formula, symmetry, system, experimental value, method, remark, ρ(300 K) [uOhm cm]
HfVWC2, "R3m, No. 160", -, -, PBEsol, -, 20.3
Be4PbAs3, "P4/mmm, No. 123", -, -, PBEsol, -, 67.4
anti-CdI2-type tantalum hemicarbide, -, "(0001) in-plane biaxial strain of -3.6%, no out-of-plane cell relaxation", unstrained Ta2C (P-3m1): resistivity = 49 μΩ cm (293 K), r2SCAN, -, 12.2
TiCuAl2, "P4/mmm, No. 123", -, -, PBEsol, -, 18.9
ZrLi, "Pm-3m, No. 221", -, -, r2SCAN, -, 40.9
ZrAl3, Pm-3m, on the lattice of ZrIr3, unstrained ZrAl3 (I4/mmm): resistivity = 17 μΩ cm (293 K), r2SCAN, -, 6.9
V7Pt, Pm-3, -, -, PBEsol, -, 57.2
OsO2, P42/mnm, -, "resistivity = 22.4 μΩ cm (single crystal, 295 K)", PBEsol, -, 30.6
ZrInN2, "P4/nmm, No. 129", 2:2 superlattice, -, r2SCAN, -, 36.4
fluorite-type PtGa2, "Fm-3m, No. 225", -, "resistivity = 19.05 μΩ cm (single crystal, 293 K, four-probe)", r2SCAN, -, 10.7
Ni3Y2S2, R-3m, on the lattice of Ni3In2S2, -, r2SCAN, -, 24.9
NbWCo6, "P-6m2, No. 187", -, -, PBEsol, -, 14.5
CaF2-type nickel disilicide, -, under 5 GPa pressure, NiSi2 (Fm-3m) at ambient pressure: resistivity = 50 μΩ cm, PBEsol, -, 11.1
CaAl2Ge2, P-3m1, -, -, PBEsol, doubtful, 53.5
211 MAX phase Nb2AlC, -, -, "resistivity = 39 μΩ cm (211 MAX phase, 300 K)", r2SCAN, -, 16.2
Ru2AlSi, P4/mmm, 1 + 1 superlattice, -, PBEsol, -, 6.7
Ni3InN, "Pm-3m, No. 221", -, -, PBEsol, -, 32.1
CaAuSn, "F-43m, No. 216", -, -, PBEsol, -, 31.8
AuIn2, "Fm-3m, No. 225", -, "resistivity = 8 μΩ cm (295 K, quoted from Jan et al.)", r2SCAN, -, 7.8
lanthanum dichloride, "I4/mmm, No. 139", -, -, r2SCAN, -, 35.6
hexagonal nickel selenide, -, -, -, PBEsol, -, 25.4
Mo, Im-3m, +0.75% shear strain between [110] and [001], "unstrained Mo (bcc, Im-3m): resistivity = 5 μΩ cm (298 K)", r2SCAN, -, 5.4
Pt, Fm-3m, "+2.4% biaxial strain in the (001) plane, other dimensions held", "unstrained Pt (fcc, Fm-3m): resistivity = 9.8 μΩ cm (273 K)", PBEsol, -, 11.1
rock-salt ScP, Fm-3m, -, -, PBEsol, -, 12.3
HfZr2N3, "I4/mmm, No. 139", -, -, PBEsol, -, 13.2
TaWNb2, "Fm-3m, No. 225", -, -, PBEsol, -, 9.1
L12 Ni3Ge, Pm-3m, +1.6% uniaxial strain along [111], -, PBEsol, doubtful, 38.0
AlB2-type niobium diboride, -, under 6 GPa pressure, "NbB2 (hexagonal, P6/mmm) at ambient pressure: resistivity = 32 μΩ cm", PBEsol, -, 7.7
gamma-molybdenum monocarbide, -, -, "MoC (fcc, Fm-3m): resistivity = 49 μΩ cm", r2SCAN, -, 8.5
TiRu, "Pm-3m, No. 221", keeping the ZrRu lattice, -, r2SCAN, -, 12.4
rock-salt SnAs, Fm-3m, at 3 GPa, SnAs (Fm-3m) at ambient pressure: resistivity = 50 μΩ cm (298 K), PBEsol, -, 6.1
HfZr2CN2, P-3m1, -, -, PBEsol, -, 13.8